{"formula": "CoNdAsO", "sg": "P4/nmm", "xc": "DFT (r2SCAN)", "bulk modulus [GPa]": 104, "measured": "bulk modulus 111.2 GPa (powder, 300 K, synchrotron XRD in a diamond anvil cell to 23.6 GPa)"}
{"formula": "Ag3NaO2", "sg": "Ibam", "xc": "DFT (r2SCAN)", "bulk modulus [GPa]": 70}
{"formula": "CrSO4·5H2O", "sg": "P-1", "xc": "r2SCAN+U+rVV10", "bulk modulus [GPa]": 36}
{"formula": "V5Rh6Ge", "sg": "Immm", "xc": "DFT (r2SCAN)", "bulk modulus [GPa]": 226}
{"formula": "Co4Mn2Si", "sg": "R-3m", "xc": "DFT (r2SCAN)", "bulk modulus [GPa]": 162}
{"formula": "CoPSe", "sg": "P2_1/c", "xc": "DFT (PBEsol)", "bulk modulus [GPa]": 154}
{"formula": "Fe7Co", "sg": "Fm-3m", "xc": "SevenNet-0 (machine-learned potential)", "remark": "doubtful: the cell is unstable against strain in DFT", "bulk modulus [GPa]": 138}
{"formula": "BaSrC2O6", "sg": "C2/c", "xc": "DFT (r2SCAN)", "bulk modulus [GPa]": 61}